r2SCAN gives TiCrAs (P-62m) a total magnetic moment per atom of 0.70 μB/atom.
r2SCAN+rVV10 gives Cu2Se (#29) a total magnetic moment per atom of 0.00 μB/atom.
PBEsol+U gives Li2CrOF5 (Cm) a total magnetic moment per atom of 0.11 μB/atom.
r2SCAN+D3(BJ) gives MnRhO4 (#4) (remark: doubtful) a total magnetic moment per atom of 0.33 μB/atom.
r2SCAN gives Ni3GaSi5 (#15) a total magnetic moment per atom of 0.00 μB/atom.
r2SCANh predicts that YAuO2 (#166) has a total magnetic moment per atom of 0.00 μB/atom.
r2SCAN+rVV10 predicts that Tl3Bi (#194) has a total magnetic moment per atom of 0.00 μB/atom.
r2SCAN gives Pt2Ag2Be (#194) a total magnetic moment per atom of 0.00 μB/atom.
r2SCAN gives Nb2MoCo (#123) a total magnetic moment per atom of 0.33 μB/atom.
r2SCAN gives UAu4Ge2 (#65) (remark: the magnetic order is undecided) a total magnetic moment per atom of 0.00 μB/atom.
r2SCAN predicts that YUAsO (#129) has a total magnetic moment per atom of 0.00 μB/atom.
r2SCAN+rVV10 predicts that Li3AlGeO5 (#33) has a total magnetic moment per atom of 0.00 μB/atom.
r2SCAN+U+rVV10 predicts that ScCrO2Br2 (Pmm2) has a total magnetic moment per atom of 0.50 μB/atom.
r2SCAN+rVV10 predicts that C14H12CoN4O2 (#15) has a total magnetic moment per atom of 0.09 μB/atom.
r2SCAN+U predicts that CsNa2CeBr6 (#146) has a total magnetic moment per atom of 0.10 μB/atom.
r2SCAN predicts that HfZrMnSi2 (C2/m) has a total magnetic moment per atom of 0.00 μB/atom.
r2SCAN predicts that NiSiN2 (Pna21) has a total magnetic moment per atom of 0.00 μB/atom.
r2SCAN+rVV10 gives chalcopyrite MnGeAs2 a total magnetic moment per atom of 0.00 μB/atom.
r2SCAN predicts that UGeSe (I4/mmm) (+0.5% uniaxial strain along [001]) has a total magnetic moment per atom of 0.69 μB/atom.
r2SCAN predicts that LiBH4 (Ama2) has a total magnetic moment per atom of 0.00 μB/atom.
N12 gives NiTe2O6F2 (#147) (lattice fixed to that of PtTe2O6F2) a total magnetic moment per atom of 0.18 μB/atom.
PBEsol gives Mn3Co2Pt3Ni4 (P2/m) (+2.25% shear strain between [100] and [010]) a total magnetic moment per atom of 1.27 μB/atom.
Experimentally, Ni0.5Pt0.5 (alloy, Fm-3m) has a saturation moment per atom of 0.22 μB (average moment per atom). r2SCAN-L predicts that CuAu-type NiPt has a total magnetic moment per atom of 0.55 μB/atom.
r2SCAN+U predicts that CsLaCuF6 (#74) has a total magnetic moment per atom of 0.00 μB/atom.